Calculated properties

| crystal | symmetry | system | theory | remark | result | observed |
|---|---|---|---|---|---|---|
| intermetallic LaLi₃Al₂ | No. 191 | - | r²SCAN | - | unit-cell parameter a 5.559 Å; lattice parameter c 4.777 Å; theoretical density 2.776 g/cm³; average nearest-neighbor distance 2.884 Å; shortest Al–neighbor distance in the first coordination shell 2.878 Å; longest Al bond length in the first coordination shell 3.209 Å | - |
| trigonal silver fulminate (AgNCO) | - | - | r²SCAN+D3(BJ) | - | unit-cell parameter a 15.32 Å; lattice parameter c 5.652 Å; theoretical density 3.901 g/cm³; average nearest-neighbor distance 1.433 Å | a = 15.427, c = 5.726 Å (trigonal, single crystal, X-ray diffraction), density 3.796 g/cm³ (trigonal, single crystal, X-ray density, X-ray diffraction) |
| gallium(III) chloride | No. 12 | - | optB88-vdW | - | unit-cell parameter a 11.877 Å; b 6.830 Å; lattice parameter c 6.926 Å; β 125.20 degrees | - |
| MnFe14Al | Cmmm | - | GGA-PBEsol | - | unit-cell parameter a 5.599 Å; b 7.909 Å; lattice parameter c 7.906 Å; theoretical density 8.193 g/cm³; average nearest-neighbor distance 2.405 Å; shortest Al–neighbor distance in the first coordination shell 2.423 Å | - |
| Cd2SnO4 | C2/m | - | r²SCAN | - | unit-cell parameter a 11.06 Å; b 3.276 Å; lattice parameter c 5.755 Å; theoretical density 7.195 g/cm³; average nearest-neighbor distance 2.095 Å; cell angle beta (conventional cell) 115.6 degrees | - |
| CaMnC2O6 | R-3 | - | HSE | - | unit-cell parameter a 4.887 Å; lattice parameter c 16.45 Å; theoretical density 3.149 g/cm³; average nearest-neighbor distance 1.482 Å; C–neighbour distance averaged over the 3 closest atoms 1.280 Å | a = 4.88, c = 16.36 Å (kutnahorite), density 3.12 g/cm³ (kutnohorite) |
| intermetallic TaMn₃Pd₁₂ | No. 123 | - | r²SCAN | - | unit-cell parameter a 3.920 Å; lattice parameter c 15.63 Å; theoretical density 11.22 g/cm³; average nearest-neighbor distance 2.745 Å | - |
| hcp Mg | P63/mmc | - | HSE06+D3 | - | unit-cell parameter a 3.136 Å; lattice parameter c 5.001 Å | a = 3.209, c = 5.21 Å (298 K) |
| calcium gadolinium oxide Ca₂GdO₃ | No. 12 | lutetium substituting for gadolinium (Lu(Gd)), substitution level 1/4 | GGA-PBEsol | - | unit-cell parameter a 5.819 Å; b 3.360 Å; lattice parameter c 8.316 Å; average bond length at the dopant site (6 nearest neighbors) 2.309 Å; per-atom volume change ΔV/V_0 -1.125 % | - |
| α-stannous oxide | No. 129 | - | r²SCAN+D3(BJ) | - | unit-cell parameter a 3.800 Å; lattice parameter c 4.769 Å | a = 3.799, c = 4.841 Å (diffraction) |
| Ba₄Ge₃S₉Cl₂ | No. 173 | - | RPBE | - | unit-cell parameter a 10.233 Å; lattice parameter c 12.464 Å | a = 9.82, c = 12.054 Å (293 K, diffraction) |
| calcium aluminum telluride Ca₂Al₂Te₅ | No. 164 | -1.6% biaxial strain parallel to (0001) | HSE06+D3 | - | unit-cell parameter a 4.259 Å; lattice parameter c 18.48 Å; theoretical density 4.417 g/cm³; average nearest-neighbor distance 2.738 Å; shortest Te–neighbor distance in the first coordination shell 2.496 Å; longest Te bond length in the first coordination shell 3.117 Å | - |
| Heusler MnCo₂Ge | - | cadmium substituting for manganese (Cd(Mn)), substitution level 1/8 | r²SCAN | - | unit-cell parameter a 5.721 Å; average bond length at the dopant site (8 nearest neighbors) 2.547 Å; per-atom volume change ΔV/V_0 1.882 % | - |
| AuCu3-type LuPt₃ | - | - | LAK | - | unit-cell parameter a 4.115 Å | a = 4.027 Å (X-ray powder diffraction) |
| Sr₃Ga₃Ge₂TaO₁₄ | No. 150 | +3% biaxial strain parallel to (0001) | HSE | - | unit-cell parameter a 8.670 Å; lattice parameter c 5.006 Å; theoretical density 5.209 g/cm³; average nearest-neighbor distance 1.897 Å; shortest Ge–neighbor distance in the first coordination shell 1.710 Å; longest Ge bond length in the first coordination shell 1.774 Å | - |
| Mg2V2O7 | P-1 | - | r²SCAN | - | unit-cell parameter a 4.941 Å; b 5.393 Å; lattice parameter c 10.54 Å | a = 4.928, b = 5.416, c = 10.67 Å (powder X-ray diffraction, on the paper's own axes) |
| ordered Cs₀.₅Rb₀.₅HI₂ | No. 97 | - | r²SCAN | - | unit-cell parameter a 8.305 Å; lattice parameter c 9.454 Å; theoretical density 3.708 g/cm³; average nearest-neighbor distance 2.412 Å | - |
| Pb₃MgSe₂Te₂ | No. 160 | - | r²SCAN | - | unit-cell parameter a 4.370 Å; lattice parameter c 43.44 Å; theoretical density 7.345 g/cm³; average nearest-neighbor distance 3.037 Å; shortest Se–neighbor distance in the first coordination shell 2.839 Å; longest Se bond length in the first coordination shell 3.175 Å | - |
| intermetallic WCrFeAl | No. 216 | germanium substituting for aluminum (Ge(Al)), substitution level 1/8 | r²SCAN | doubtful: the cells may be in different spin or electronic states, so their differences needn't come from the stated change | unit-cell parameter a 5.898 Å; average bond length at the dopant site (8 nearest neighbors) 2.565 Å; per-atom volume change ΔV/V_0 0.359 % | - |
| yttrium silver tin sulfide YAgSn₂S₄ | No. 10 | - | r²SCAN | - | unit-cell parameter a 6.851 Å; b 4.019 Å; lattice parameter c 7.114 Å; theoretical density 5.047 g/cm³; average nearest-neighbor distance 2.803 Å; cell angle beta (conventional cell) 109.2 degrees | - |
| NbNi2 | I4/mmm | - | r²SCAN | - | unit-cell parameter a 3.159 Å; lattice parameter c 7.812 Å; theoretical density 8.958 g/cm³; average nearest-neighbor distance 2.584 Å | - |
| ordered Ga₂.₅Al₀.₅NP₂ | No. 156 | - | r²SCAN | - | unit-cell parameter a 3.649 Å; lattice parameter c 17.92 Å; theoretical density 4.240 g/cm³; average nearest-neighbor distance 2.164 Å; shortest P–neighbor distance in the first coordination shell 2.287 Å; longest P bond length in the first coordination shell 2.359 Å | - |
| intermetallic TiMnFe₄ | No. 216 | - | GGA-PBEsol | - | unit-cell parameter a 6.589 Å; theoretical density 7.574 g/cm³; average nearest-neighbor distance 2.458 Å; shortest Mn–neighbor distance in the first coordination shell 2.731 Å; longest Mn bond length in the first coordination shell 2.853 Å | - |
| AlB₂N₃ | No. 44 | P = 10 GPa | r²SCAN | - | unit-cell parameter a 2.693 Å; b 8.099 Å; lattice parameter c 3.876 Å; theoretical density 3.560 g/cm³; average nearest-neighbor distance 1.601 Å; shortest B–neighbor distance in the first coordination shell 1.557 Å | - |